According to DFT-r2SCAN, MnSe (space group R-3m, no. 166) has an energy above hull (E<sub>hull</sub>) of 23 meV per atom, a cohesive energy per atom of 3.80 eV atom⁻¹ and a density of 5.62 g/cc. In the lab, MnSe (Fm-3m) shows a cohesive energy of 680 kJ/mol (heats of formation) and a density of 5.59 g/cm³.
At the r2SCAN+rVV10 with HSE06 band edges level, a lithium interstitial (Li<sub>i</sub>) in alpha-Mg<sub>3</sub>Bi<sub>2</sub> (space group P-3m1, no. 164) shows a donor level (1+/0) above E<sub>v</sub> of 0.24 eV and a donor ionization energy (1+/0) of 0.00 eV.
At the r2SCAN+rVV10 level, BaAu3As3 (space group Pm-3n) shows a ΔE<sub>f</sub> of -0.4 eV atom⁻¹.
At the DFT-r2SCAN level, Ti<sub>6</sub>CoIn<sub>2</sub> (space group P-62m, no. 189) shows an In 5p orbital occupancy per atom of 2.7 and an occupied In 5p band center relative to the Fermi level of -2.24 eV.
At the r2SCAN + SOC level, Rb<sub>3</sub>AuS<sub>2</sub> (space group R-3c, no. 167) shows a valence-band spin-splitting energy of 0.00 meV, a linear-in-k valence-band spin-splitting parameter of 0.00 eV Å, a conduction-band spin splitting Δ<sub>c</sub> of 0.00 meV and a conduction-band spin-splitting coefficient α of 0.00 eV Å.
According to r2SCAN with HSE06 band edges, TiCo3 on Si(111) (remark: this method failed its lab check) has an n-type SBH of 0.56 eV and a p-type SBH of 0.56 eV.
At the vdW-DF-C09 level, VMoN (space group P31m, no. 157) shows a near-Fermi-level density of states (DOS, window half-width ≈ 0.2 eV) of 0.783 states/eV per atom.
At the DFT-r2SCAN level, a FeCuSb(100) slab (space group P4/nmm, no. 129) (top layer a half-occupied layer of FeCuSb, then FeCuSb) shows a sphere-integrated magnetic moment of the topmost iron atoms of 2.93 Bohr magnetons.
According to DFT-r2SCAN, Pd<sub>3</sub>P (space group Pnma, no. 62) has an Im ε<sub>inter</sub> at ħω = 3 eV of 9.8 and an Im ε<sub>inter</sub> at ħω = 5 eV of 6.0.
At the r2SCAN+rVV10 shifted to the HSE06 gap level, C3H16Cd2N2O14S3 (space group P-1) shows a photon energy hν at the 1 per micron onset of direct absorption of 7.03 eV, a calculated optical absorption onset relative to E<sub>g</sub> of 0.80 eV, a photon energy hν at the 10 per micron onset of direct absorption of 7.97 eV, a linear absorption coefficient (direct transitions, 589 nm) of 0.00 per μm and a photovoltaic efficiency limit of a 0.5 μm film from direct optical transitions of 0.0 %.
According to G0W0+BSE, K<sub>2</sub>SnBr<sub>4</sub> (space group C2/m, no. 12) has a binding energy of the first direct exciton of 0.623 eV, a spectral position of the lowest-energy bright exciton of 3.348 eV and a n(589 nm) with excitonic effects of 2.055.
At the optB88-vdW level, ordered ScTe<sub>0.5</sub>S<sub>0.5</sub> (space group R-3m, no. 166) shows a near-Fermi-level density of states (DOS, window half-width ≈ 0.2 eV) of 0.489 states/eV per atom and a mean Fermi speed of 2.681 10⁵ m/s.
At the HSE06 + SOC level, holes in BaSiF<sub>6</sub> (space group R-3m, no. 166) shows a 900 K Seebeck coefficient when doped to 1e+18 carriers per cubic centimeter of 791 uV/K, a 900 K Seebeck coefficient when doped to 1e+19 carriers per cubic centimeter of 592 uV/K, a 900 K Seebeck coefficient when doped to 1e+20 carriers per cubic centimeter of 395 uV/K and a 900 K Seebeck coefficient when doped to 1e+21 carriers per cubic centimeter of 201 uV/K.
At the r2SCAN+rVV10 level, C<sub>16</sub>H<sub>11</sub>NO<sub>3</sub> (space group P-1, no. 2) shows an energy above hull (E<sub>hull</sub>) of 256 meV per atom, a cohesive energy per atom of 5.36 eV atom⁻¹ and a density of 1.48 g/cc.
According to r2SCAN with HSE06 band edges, Se on S's site in MgZnSeS (space group R3m) (in the growth that favours it most) has a formation energy with the Fermi level at midgap of -0.07 eV.
At the r2SCAN+rVV10 level, tetragonal ZnF<sub>2</sub>(110) covered by fcc Cu(111) (remark: this method failed a lab check: work of separation) shows an ideal work of separation (W<sub>sep</sub>) of 0.76 J m-2.
At the DFT-HSE06 level, a vacancy on the lanthanum sublattice (V<sub>La</sub>) in SrLaInO<sub>4</sub> (space group Pca2<sub>1</sub>, no. 29) shows a transition level (3+/1+) above E<sub>v</sub> of 0.21 eV, a transition level (3+/1+) below E<sub>c</sub> of 4.10 eV, a donor level (1+/0) above E<sub>v</sub> of 0.96 eV and a donor ionization energy (1+/0) of 3.35 eV.
At the LC-ωPBE level, Cs<sub>2</sub>PdBr<sub>3</sub>Cl (space group Amm2, no. 38) shows a lowest ω<sub>opt</sub>(Γ) (< 0 if imaginary) of 48.67 cm^-1.
According to r2SCAN+U, LiTiV<sub>2</sub>O<sub>6</sub> (space group P1, no. 1) has an energy above hull (E<sub>hull</sub>) of 31 meV per atom and a density of 4.24 g/cc.
At the PBE0 level, the sodium–vacancy complex (Na<sub>Ca</sub>–V<sub>F</sub>) in CaF<sub>2</sub> (space group Fm-3m, no. 225) shows a donor level (1+/0) above E<sub>v</sub> of 1.12 eV, an acceptor ionization energy (0/1-) of 8.72 eV and a double acceptor level (1-/2-) above E<sub>v</sub> of 9.67 eV.
According to DFT-HSE06, FeSi (space group Pm-3m, no. 221) (at 12 GPa) has a calculated VBM–CBM gap of 0.0 eV. Experimentally, FeSi (P213) at ambient pressure has a band gap of 0.06 eV (electrical transport).
At the r2SCAN+rVV10 level, CaMo6Te8 (space group R-3) shows a real permittivity ε′ at 633 nm of 19 and a dielectric loss factor ε″ at 633 nm wavelength of 11.
According to DFT-HSE06, auricupride (AuCu<sub>3</sub>) has a ΔE<sub>f</sub> of -0.1 eV atom⁻¹. When AuCu3 (Pm-3m) is measured, the formation enthalpy is -29 kJ/mol (320 K).
According to DFT-r2SCAN, WFeRhPt (space group I-4m2, no. 119) has a real permittivity ε′ at 633 nm of 9.6 and a dielectric loss factor ε″ at 633 nm wavelength of 34.